Formula	Space group	System	Theory	Remark	Result	lab value
TaVP$_{2}$O$_{10}$	P4mm	at a pressure of 2 GPa	hybrid DFT (HSE06)	-	a 6.258 angstrom; cell parameter along the c axis 4.100 angstrom; mass density 4.694 g/cc; average nearest-neighbor distance ⟨d$_{NN}$⟩ 1.563 angstrom; minimum first-shell distance around O 1.511 angstrom; largest O–ligand distance in the first coordination shell 1.789 angstrom	-
PdAu$_{3}$Ag$_{5}$Sn$_{3}$	P3m1	-	DFT (r2SCAN)	-	a 3.122 angstrom; cell parameter along the c axis 27.39 angstrom	-
SrFe2PAs	I4mm	-	DFT (r2SCAN)	-	a 3.843 angstrom; cell parameter along the c axis 11.60 angstrom; mass density 5.914 g/cc; average nearest-neighbor distance ⟨d$_{NN}$⟩ 2.408 angstrom; Sr–neighbour distance averaged over the 22 closest atoms 3.510 angstrom	-
BaCoS$_{2}$O$_{8}$	R$\bar{3}$	-	DFT (r2SCAN)	-	a 4.895 angstrom; cell parameter along the c axis 21.95 angstrom	-
Si$_{3}$C$_{4}$	Imm2	B$_\text{C}$ defect (site 6 of 8), x_B = 6.25%	DFT (r2SCAN)	-	a 2.959 angstrom; unit cell dimension b 3.040 angstrom; cell parameter along the c axis 31.07 angstrom; ⟨d$_{NN}$⟩ (dopant site, 4-fold coordination) 1.891 angstrom; volumetric strain based on volume per atom 1.753 %	-
C$_{10}$H$_{6}$Se$_{2}$	P$\bar{1}$	-	HSE06+D3	-	a 5.752 angstrom; unit cell dimension b 7.910 angstrom; cell parameter along the c axis 10.00 angstrom; mass density 2.146 g/cc; average nearest-neighbor distance ⟨d$_{NN}$⟩ 1.237 angstrom; minimum first-shell distance around C 1.079 angstrom	-
WMoS3Se	-	sheet	hybrid DFT (HSE06)	-	a 3.186 angstrom; unit cell dimension b 5.516 angstrom; average nearest-neighbor distance ⟨d$_{NN}$⟩ 2.411 angstrom; out-of-plane distance between the outermost atoms 3.256 angstrom; minimum first-shell distance around W 2.390 angstrom; largest W–ligand distance in the first coordination shell 2.515 angstrom	-
Nb$_{2}$Se	P4/nmm	-	r2SCAN+D3(BJ)	-	a 3.379 angstrom; cell parameter along the c axis 9.883 angstrom; mass density 7.795 g/cc; average nearest-neighbor distance ⟨d$_{NN}$⟩ 2.712 angstrom; Se–neighbour distance averaged over the 5 closest atoms 2.689 angstrom	-
GdAgCu$_{4}$	F$\bar{4}$3m	Mn$_\text{Cu}$ defect, substituted fraction x = 1/16	DFT-PBEsol	-	a 7.071 angstrom; ⟨d$_{NN}$⟩ (dopant site, 6-fold coordination) 2.500 angstrom; volumetric strain based on volume per atom 0.749 %	-
LaCr$_{2}$P$_{2}$	I4/mmm	Cr-site vanadium, substituted fraction x = 1/10	DFT-PBEsol	-	a 3.743 angstrom; cell parameter along the c axis 11.73 angstrom; ⟨d$_{NN}$⟩ (dopant site, 4-fold coordination) 2.337 angstrom; volumetric strain based on volume per atom 0.457 %	-
KLaSSe	R3m	-	DFT (r2SCAN)	-	a 4.363 angstrom; cell parameter along the c axis 22.40 angstrom; mass density 3.900 g/cc; average nearest-neighbor distance ⟨d$_{NN}$⟩ 3.044 angstrom; Se–neighbour distance averaged over the 6 closest atoms 3.175 angstrom	-
Sc$_{2}$GaN$_{3}$	P$\bar{3}$m1	biaxially strained by -0.5% in the (0001) plane	DFT (r2SCAN)	-	a 3.127 angstrom; cell parameter along the c axis 7.573 angstrom; mass density 5.220 g/cc; average nearest-neighbor distance ⟨d$_{NN}$⟩ 2.191 angstrom; minimum first-shell distance around N 2.158 angstrom; largest N–ligand distance in the first coordination shell 2.235 angstrom	-
Fe$_{6}$InGaB	P$\bar{6}$	spin-restricted	DFT (r2SCAN)	-	a 6.602 angstrom; cell parameter along the c axis 2.684 angstrom; mass density 8.694 g/cc; average nearest-neighbor distance ⟨d$_{NN}$⟩ 2.232 angstrom	-
BaCa$_{3}$Pd	I4mm	-	DFT (r2SCAN)	-	a 5.805 angstrom; cell parameter along the c axis 11.83 angstrom; mass density 3.031 g/cc; average nearest-neighbor distance ⟨d$_{NN}$⟩ 2.898 angstrom; minimum nearest-neighbour distance 2.795 angstrom	-
Pb5SnS5Te	P3m1	-	DFT-PBEsol	-	a 4.110 angstrom; cell parameter along the c axis 22.27 angstrom; mass density 7.353 g/cc; average nearest-neighbor distance ⟨d$_{NN}$⟩ 2.906 angstrom	-
CaCuAs	P-6m2	-	DFT-PBEsol	-	a 4.077 angstrom; cell parameter along the c axis 4.096 angstrom; mass density 5.028 g/cc; average nearest-neighbor distance ⟨d$_{NN}$⟩ 2.609 angstrom	-
yellow-phase CsPbI$_{3}$	-	-	revPBE	-	a 11.529 angstrom; unit cell dimension b 4.989 angstrom; cell parameter along the c axis 18.638 angstrom	a = 10.434, b = 4.79, c = 17.761 Å (293 K, diffraction, on the paper's own axes)
NaV2O4	C2/c	-	revPBE+D3	-	a 11.727 angstrom; unit cell dimension b 5.687 angstrom; cell parameter along the c axis 4.909 angstrom; interaxial angle β 105.10 deg	-
HfZrNb$_{2}$Ge$_{2}$	I4mm	-	DFT (r2SCAN)	-	a 3.855 angstrom; cell parameter along the c axis 14.88 angstrom; mass density 9.026 g/cc; average nearest-neighbor distance ⟨d$_{NN}$⟩ 2.766 angstrom	-
LaZr$_{4}$Se$_{8}$	R$\bar{3}$m	-	DFT (r2SCAN)	-	a 7.590 angstrom; cell parameter along the c axis 21.26 angstrom	-
Ba<sub>2</sub>O<sub>6</sub>RuSc	Fm-3m, No. 225	La at the Ba position, 1 out of 6	DFT-PBEsol	not the ground state	a 8.055 angstrom; ⟨d$_{NN}$⟩ (dopant site, 12-fold coordination) 2.774 angstrom; volumetric strain based on volume per atom -0.975 %	-
MoP$_{2}$	Cmc2$_{1}$	Lu$_\text{Mo}$ defect, substituted fraction x = 1/12	DFT (r2SCAN)	-	a 3.204 angstrom; unit cell dimension b 11.27 angstrom; cell parameter along the c axis 5.021 angstrom; ⟨d$_{NN}$⟩ (dopant site, 7-fold coordination) 2.626 angstrom; volumetric strain based on volume per atom 2.398 %	-
ordered In$_{0.125}$Ga$_{0.875}$Sb	Pmm2	-	DFT (r2SCAN)	-	a 4.376 angstrom; unit cell dimension b 8.760 angstrom; cell parameter along the c axis 12.35 angstrom	-
NpRh2Ge2	I4/mmm	-	DFT-PBEsol	-	a 4.048 angstrom; cell parameter along the c axis 10.43 angstrom	-